First-principles data

| crystal | symmetry | case | method | result | experimental value |
|---|---|---|---|---|---|
| In4PAsN2 | P-42m | - | r²SCAN | lowest zone-center optical phonon frequency (negative if imaginary) 73.30 cm-1; linear CTE α_avg (300 K) 4.881 ppm/°C; Grüneisen constant γ at room temperature 0.748; molar heat capacity at constant pressure and 300 K 175.52 J/(mol K); entropy at 298.15 K 238.56 J/(mol K) | - |
| Ag2Se | Pnma | - | PET-OMAD-S (machine-learned potential) | lowest zone-center optical phonon frequency (negative if imaginary) 31.35 cm-1; linear CTE α_avg (300 K) 23.03 ppm/°C; Grüneisen constant γ at room temperature 2.315; molar heat capacity at constant pressure and 300 K 76.86 J/(mol K); entropy at 298.15 K 143.85 J/(mol K) | Ag2Se (P212121): heat capacity = 81.8 J/(mol K) (298 K), standard entropy = 150.78 J/(mol K); Ag2Se (α): linear thermal expansion coefficient = 35.4 10⁻⁶/K (298 K) |
| Nb-W compound Nb2W | I4/mmm | - | r²SCAN | lowest zone-center optical phonon frequency (negative if imaginary) 172.0 cm-1; linear CTE α_avg (300 K) 6.187 ppm/°C; Grüneisen constant γ at room temperature 1.690; molar heat capacity at constant pressure and 300 K 73.26 J/(mol K); entropy at 298.15 K 99.06 J/(mol K) | - |
| CaO (calcium oxide) | P6_3/mmc | - | r²SCAN | lowest zone-center optical phonon frequency (negative if imaginary) 186.4 cm-1; linear CTE α_avg (300 K) 12.07 ppm/°C; linear thermal expansion coefficient perpendicular to the c axis at room temperature 12.32 ppm/°C; linear expansion coefficient α_∥c at room temperature 11.56 ppm/°C; Grüneisen constant γ at room temperature 1.609; molar heat capacity at constant pressure and 300 K 42.58 J/(mol K) | CaO (Fm-3m): linear thermal expansion coefficient = 13 10⁻⁶/K (ceramic, 293 to 1273 K), linear thermal expansion coefficient = 13.6 10⁻⁶/K (293 to 1473 K), Grüneisen parameter = 1.31, heat capacity = 42.24 J/(mol K); CaO (cubic, Fm-3m): linear thermal expansion coefficient = 13.8 10⁻⁶/K (293 to 1273 K) |
| marcasite FeTe2 | Pnnm | under 3 GPa | GGA-PBEsol | lowest zone-center optical phonon frequency (negative if imaginary) 116.0 cm-1; linear CTE α_avg (300 K) 7.909 ppm/°C; Grüneisen constant γ at room temperature 1.530; molar heat capacity at constant pressure and 300 K 70.53 J/(mol K); entropy at 298.15 K 90.99 J/(mol K) | FeTe2 (Pnnm) at ambient pressure: standard entropy = 23.95 cal/(mol K) (298 K); FeTe2 (ε, Pnnm) at ambient pressure: heat capacity = 17.621 cal/(mol K) (298 K) |
| KTaO3 | Pm-3m | - | GGA-PBEsol | lowest zone-center optical phonon frequency (negative if imaginary) 86.99 cm-1; linear CTE α_avg (300 K) 6.350 ppm/°C; Grüneisen constant γ at room temperature 1.478; molar heat capacity at constant pressure and 300 K 101.80 J/(mol K); entropy at 298.15 K 109.65 J/(mol K) | linear thermal expansion coefficient = 6.8 10⁻⁶/K (single crystal), Grüneisen parameter = 1.4 (cubic perovskite, 298 K), heat capacity = 100 J/(mol K) (powder, 303.15 K, differential scanning calorimetry) |
| BaMoO4 (barium molybdenum oxide) | Cmcm | - | GGA-PBEsol | lowest zone-center optical phonon frequency (negative if imaginary) 18.23 cm-1; ⟨ε_∞⟩ 3.205; linear CTE α_avg (300 K) 9.634 ppm/°C; Grüneisen constant γ at room temperature 0.675; molar heat capacity at constant pressure and 300 K 117.42 J/(mol K); entropy at 298.15 K 160.80 J/(mol K) | BaMoO4 (I41/a): linear thermal expansion coefficient = 8.53 10⁻⁶/K (powder, 298 to 1273 K, high-temperature X-ray diffraction), heat capacity = 114.7 J/(mol K) (298 K); BaMoO4 (scheelite, tetragonal, I41/a): standard entropy = 160.4 J/(mol K) (powder, 298 K, integration of relaxation calorimetry data) |
| CsK2Sb (cesium potassium antimonide) | Fm-3m | - | r²SCAN | lowest zone-center optical phonon frequency (negative if imaginary) 52.62 cm-1; linear CTE α_avg (300 K) 39.54 ppm/°C; Grüneisen constant γ at room temperature 1.719; molar heat capacity at constant pressure and 300 K 104.48 J/(mol K); entropy at 298.15 K 212.12 J/(mol K) | - |
| Ti2Rh | I4/mmm | - | r²SCAN | lowest zone-center optical phonon frequency (negative if imaginary) 176.1 cm-1; linear CTE α_avg (300 K) 8.137 ppm/°C; Grüneisen constant γ at room temperature 1.679; molar heat capacity at constant pressure and 300 K 70.14 J/(mol K); entropy at 298.15 K 81.81 J/(mol K) | - |
| Sc3In2GaN6 (scandium indium gallium nitride) | P2/m | - | GGA-PBEsol | lowest zone-center optical phonon frequency (negative if imaginary) 89.70 cm-1; linear CTE α_avg (300 K) 10.73 ppm/°C; Grüneisen constant γ at room temperature 2.163; molar heat capacity at constant pressure and 300 K 247.4 J/(mol K); entropy at 298.15 K 246.6 J/(mol K) | - |
| MgCuSi (magnesium copper silicide) | P4/nmm | - | GGA-PBEsol | lowest zone-center optical phonon frequency (negative if imaginary) 132.2 cm-1; linear CTE α_avg (300 K) 14.78 ppm/°C; Grüneisen constant γ at room temperature 1.609; molar heat capacity at constant pressure and 300 K 70.23 J/(mol K); entropy at 298.15 K 84.27 J/(mol K) | - |
| Zr4CN3 | Pmmm | - | PET-OMAD-S (machine-learned potential) | lowest zone-center optical phonon frequency (negative if imaginary) 145.1 cm-1; linear CTE α_avg (300 K) 6.206 ppm/°C; Grüneisen constant γ at room temperature 1.613; molar heat capacity at constant pressure and 300 K 156.32 J/(mol K); entropy at 298.15 K 147.20 J/(mol K) | - |
| MgTi3N (magnesium titanium nitride) | Pm-3m | - | PET-OMAD-S (machine-learned potential) | lowest zone-center optical phonon frequency (negative if imaginary) 210.8 cm-1; linear CTE α_avg (300 K) 6.247 ppm/°C; Grüneisen constant γ at room temperature 1.080; molar heat capacity at constant pressure and 300 K 104.95 J/(mol K); entropy at 298.15 K 111.35 J/(mol K) | - |
| Hf2Ta2C3N | Pmmm | - | PET-OMAD-S (machine-learned potential) | lowest zone-center optical phonon frequency (negative if imaginary) 108.9 cm-1; linear CTE α_avg (300 K) 5.924 ppm/°C; Grüneisen constant γ at room temperature 1.722; molar heat capacity at constant pressure and 300 K 151.92 J/(mol K); entropy at 298.15 K 169.28 J/(mol K) | - |
| Ba2ZrTiO6 (barium zirconium titanium oxide) | Fm-3m | - | GGA-PBEsol | lowest zone-center optical phonon frequency (negative if imaginary) 112.1 cm-1; linear CTE α_avg (300 K) 8.897 ppm/°C; Grüneisen constant γ at room temperature 1.807; molar heat capacity at constant pressure and 300 K 209.6 J/(mol K); entropy at 298.15 K 232.7 J/(mol K) | - |
| Sc2SbAs | R-3m | - | PET-OMAD-S (machine-learned potential) | lowest zone-center optical phonon frequency (negative if imaginary) 140.7 cm-1; linear CTE α_avg (300 K) 10.90 ppm/°C; linear thermal expansion coefficient perpendicular to the c axis at room temperature 15.59 ppm/°C; linear expansion coefficient α_∥c at room temperature 1.518 ppm/°C; Grüneisen constant γ at room temperature 1.421; molar heat capacity at constant pressure and 300 K 95.32 J/(mol K) | - |
| HfRhBi | F-43m | - | r²SCAN | lowest zone-center optical phonon frequency (negative if imaginary) 135.5 cm-1; linear CTE α_avg (300 K) 7.698 ppm/°C; Grüneisen constant γ at room temperature 1.744; molar heat capacity at constant pressure and 300 K 72.93 J/(mol K); entropy at 298.15 K 114.54 J/(mol K) | - |
| half-Heusler NbIrSn | - | - | r²SCAN | lowest zone-center optical phonon frequency (negative if imaginary) 189.4 cm-1; linear CTE α_avg (300 K) 5.764 ppm/°C; Grüneisen constant γ at room temperature 1.663; molar heat capacity at constant pressure and 300 K 71.19 J/(mol K); entropy at 298.15 K 97.77 J/(mol K) | - |
| GaAlN2 (gallium aluminum nitride) | P3m1 | - | GGA-PBEsol | lowest zone-center optical phonon frequency (negative if imaginary) 181.2 cm-1; linear CTE α_avg (300 K) 3.369 ppm/°C; linear thermal expansion coefficient perpendicular to the c axis at room temperature 3.483 ppm/°C; linear expansion coefficient α_∥c at room temperature 3.143 ppm/°C; Grüneisen constant γ at room temperature 0.786; molar heat capacity at constant pressure and 300 K 66.40 J/(mol K) | - |
| CdSO4 | Cmcm | - | r²SCAN | lowest zone-center optical phonon frequency (negative if imaginary) 41.61 cm-1; linear CTE α_avg (300 K) 5.843 ppm/°C; Grüneisen constant γ at room temperature 0.480; molar heat capacity at constant pressure and 300 K 100.74 J/(mol K); entropy at 298.15 K 122.16 J/(mol K) | CdSO4 (orthorhombic, Pmn21): standard entropy = 123 J/(mol K) (298 K); CdSO4 (α): heat capacity = 99.6 J/(mol K) (298 K) |
| TaWN2 (tantalum tungsten nitride) | Cmc2_1 | - | GGA-PBEsol | lowest zone-center optical phonon frequency (negative if imaginary) 130.0 cm-1; linear CTE α_avg (300 K) 5.348 ppm/°C; Grüneisen constant γ at room temperature 1.940; molar heat capacity at constant pressure and 300 K 79.68 J/(mol K); entropy at 298.15 K 79.08 J/(mol K) | - |
| alpha-NiS | P63/mmc | - | GGA-PBEsol | lowest zone-center optical phonon frequency (negative if imaginary) 94.21 cm-1; linear CTE α_avg (300 K) 14.08 ppm/°C; linear thermal expansion coefficient perpendicular to the c axis at room temperature 14.00 ppm/°C; linear expansion coefficient α_∥c at room temperature 14.22 ppm/°C; Grüneisen constant γ at room temperature 2.203; molar heat capacity at constant pressure and 300 K 48.34 J/(mol K) | NiS (R3m): linear thermal expansion coefficient = 14.5 10⁻⁶/K (295 K); NiS (phase not stated): heat capacity = 11.26 cal/(mol K) (298 K) |
| NbW3 | P4/mmm | - | GGA-PBEsol | lowest zone-center optical phonon frequency (negative if imaginary) 151.5 cm-1; linear CTE α_avg (300 K) 4.537 ppm/°C; linear thermal expansion coefficient perpendicular to the c axis at room temperature 4.545 ppm/°C; linear expansion coefficient α_∥c at room temperature 4.521 ppm/°C; Grüneisen constant γ at room temperature 1.603; molar heat capacity at constant pressure and 300 K 95.68 J/(mol K) | - |
| Zr-V-Ru compound ZrVRu2 | P4/mmm | - | GGA-PBEsol | lowest zone-center optical phonon frequency (negative if imaginary) 117.4 cm-1; linear CTE α_avg (300 K) 6.476 ppm/°C; Grüneisen constant γ at room temperature 1.631; molar heat capacity at constant pressure and 300 K 97.92 J/(mol K); entropy at 298.15 K 136.28 J/(mol K) | - |